DFT results

scheelite-type PbWO$_4$, (101)-oriented surface by r2SCAN+U => surface ionization energy 6.24 eV
Ge$_2$Sb$_2$Se$_5$ in P$\bar{3}$m1, (0001)-oriented surface by r2SCAN+rVV10 => surface ionization energy 5.29 eV
AuSbTe in C2/c, (001)-oriented surface, outermost layer Te, subsurface Au, from the bulk band edges by r2SCAN+rVV10 => surface ionization energy 5.41 eV
LaYCu$_2$O$_4$ in P$\bar{3}$m1, (11$\bar{2}$0)-oriented surface, 7.3 Å thick film by r2SCAN => surface ionization energy 3.84 eV
C$_6$H$_{12}$Ga$_4$O$_{18}$P$_6$ in P$\bar{1}$, (010)-oriented surface, outermost layer Ga, subsurface O, from the bulk band edges by r2SCAN+rVV10 => surface ionization energy 7.84 eV
1T-ZrS$_2$ in P$\bar{3}$m1, (0001)-oriented surface, outermost layer S, subsurface Zr, from the bulk band edges by HSE06 => surface ionization energy 6.86 eV [measured: ZrS2 (P-3m1): surface ionisation energy 6.9 eV (single crystal, (001) face, photoemission threshold)]
Ba3Ga3Sn2SbO14 in P321, (10-10) surface by r2SCAN => surface ionization energy 5.50 eV
CaSnS2 in P4/nmm, (101) surface, 7.6 Å film by r2SCAN => surface ionization energy 5.50 eV
Ba$_3$In$_2$O$_4$S$_2$ in I4/mmm, (101)-oriented surface, 12.7 Å thick film by HISS => surface ionization energy 5.49 eV
Ba$_3$Ho$_4$O$_9$ in R32, (0001)-oriented surface, outermost layer Ho, subsurface 3 O, from the bulk band edges by r2SCAN (remark: 4f levels left out) => surface ionization energy 2.21 eV
Zn$_5$SeS$_4$ in I$\bar{4}$m2, (100)-oriented surface, outermost layer Zn$_5$SeS$_4$, subsurface Zn$_5$SeS$_4$, from the bulk band edges by HSE06 => surface ionization energy 6.58 eV
spinel MgCr$_2$O$_4$, (110)-oriented surface, outermost layer a half layer of O, subsurface a half layer of Cr, a half layer of O and MgCrO$_2$, from the bulk band edges by r2SCAN+U => surface ionization energy 5.86 eV
Rb2LiRuH6 in P-3m1, (10-10) surface by r2SCAN => surface ionization energy 3.07 eV
SrLaO$_2$(O$_2$) in Cm, (110)-oriented surface, outermost layer O, subsurface O and Sr, from the bulk band edges by HSE06 => surface ionization energy 5.55 eV
Ca$_3$AlN$_3$ in P2$_1$/c, (100)-oriented surface by r2SCAN+rVV10 => surface ionization energy 2.33 eV
Sn3GeSi2 in Cm, (010) surface, 4.2 Å film, hydrogen-capped by HSE06 => surface ionization energy 5.27 eV
CaNiH$_3$BP$_2$O$_{10}$ in C2/c, (10$\bar{1}$)-oriented surface, outermost layer O (out of 3 O), subsurface PO, H, 2 O (out of 3 O) and O, from the bulk band edges by r2SCAN+U => surface ionization energy 9.65 eV
chalcopyrite ZnSiP2 in I-42d, (110) surface by r2SCAN => surface ionization energy 5.79 eV
Cu$_2$ZnSnSeTe$_3$ in Cm, (010)-oriented surface, 12.7 Å thick film by GAM => surface ionization energy 4.60 eV
Rb$_3$AuSn$_4$ in Pmmn, (001)-oriented surface, 13.1 Å thick film by r2SCAN+D3(BJ) => surface ionization energy 3.04 eV